At the r2SCAN+rVV10 level, RbPdHg3 in P63/mmc, #194 shows a calculated electronic band gap of 0.00 eV.
Measurements on Lu2O3 (Ia-3) find a static permittivity of 12.9 (293 K, at 0.5 to 1.5 MHz). According to DFT (PBEsol), Lu2O3 in R-3c, #167 has a static ε_r of 15.2.
According to DFT (r2SCAN), delafossite AgTaN2 in R-3m, #166 has a formation energy from the elements of -0.62 eV/atom.
According to DFT (r2SCAN), Mg2MnCuSi2 in P4/nmm, #129 has a volume of 16.1 Å³/atom.
At the DFT (r2SCAN) level, Be2B2O5 in I-42m shows a volume of 9.7 Å³/atom.
According to hybrid DFT (HSE06), Na3Y(CO3)3 in Ama2 has a ρ of 2.94 g/cm^3 and an energy relative to the most stable decomposition products of -9 meV per atom.
At the DFT (r2SCAN) level, Au4In3Sn5 in P21, #4 shows a modulus of rigidity of 18 GPa and an E of 50 GPa.
Experimentally, unstrained Ge (Fd-3m) has a volume of 22.64 Å³/atom (298 K, diffraction). At the GFN1-xTB (tight binding) level, Ge (under biaxial strain of +0.75% in the (001) plane) shows a volume of 24.6 Å³/atom.
According to r2SCAN+rVV10, CaBiO2Cl in P4mm, #99 has a ρ of 5.04 g/cm^3 and an atomization energy per atom of 4.53 eV/atom.
At the PBE+D3(BJ) level, a nanosheet of PAsO4 in Pnma, #62 (number of layers: 3) shows a cleaving energy of 0.90 J/m^2.
According to r2SCAN+rVV10, KBaBi in P63/mmc has a K_0 of 23 GPa.
According to DFT (PBEsol), HfNbC2 in I41/amd has a softest optical mode frequency at q = 0 (negative if unstable) of 173.7 1/cm, a ρ_ph(300 K) in the ab plane of 18.39 uOhm cm, a ρ_ph(300 K) along c of 31.40 uOhm cm, an EPC constant λ of 0.522 and an electronic MFP λ_e (T = 300 K) of 6.051 nm.